[r2SCAN] intermetallic MnRuOs3 in Cmcm: magnetization M = 0.00 Bohr magnetons per atom
[r2SCAN] ScBC in P-6m2: magnetization M = 0.00 Bohr magnetons per atom
[r2SCAN with independent particles and HSE06's gap, at 589 nm] Zn4Ge3Mo3O16 in Pmc21: Δn at 589 nm (for hν < direct Eg) = 0.400, refractive index n at 589 nm (below the direct band gap) = 2.38
[PBE+D3(BJ)] 4H-SnS2 in P63mc, sheet, 4 layers: cleavage energy Ecl = 0.34 J/m^2
[HSE06] BiSI in P4/mmm: theoretical minimum direct band gap = 0.48 eV; vs measured: BiSI (Pnma): smallest direct gap 1.63 eV (room-temperature photoluminescence peak)
[r2SCAN] LuHfNbO6 (lutetium hafnium niobium oxide) in P312: formation energy per atom = -3.33 eV per atom
[optB88-vdW] CsCl-type CaTl in Pm-3m: average DOS within approximately ±0.2 eV of the Fermi level = 0.494 states/eV per atom, mean magnitude of the group velocity on the Fermi surface = 9.126 10⁵ m/s
[r2SCAN] SrCeSc2O6 (strontium cerium scandium oxide) in Pmc21: theoretical density = 5.31 g/cm3, decomposition energy (negative if stable) = 32 meV atom⁻¹, cohesive energy Ec = 6.72 eV per atom
[HSE06@PBE] GaAl2N3 in I-4m2: theoretical energy gap = 4.55 eV; vs measured: GaAl2N3 (alloy, P63mc): band gap 4.87 eV (film, optical transmittance and reflectance)
[r2SCAN] Ca2Po5Te in P4/mmm: lowest principal plasma energy = 7.05 eV, fraction of incident solar radiation absorbed by a flat surface = 17 %, Q_LSP (−ε′/ε″) at 633 nm = 7.15, reflectivity at 633 nm = 92 %, T_vis (daylight, 10 nm thick film) = 78 %
[PBEsol] intermetallic RuCuNb2 in P4/mmm: average DOS within approximately ±0.2 eV of the Fermi level = 0.791 states/eV per atom, mean magnitude of the group velocity on the Fermi surface = 3.315 10⁵ m/s, shear modulus (VRH average) = 53.78 GPa, polycrystalline Young's modulus (Hill) = 148.6 GPa, C11 = 269.7 GPa, C12 = 174.8 GPa
[LDA] GeTe in F-43m: cell volume per atom = 35.0 Å³/atom; vs measured: GeTe (Fm-3m): volume 27.27 Å³/atom (diffraction)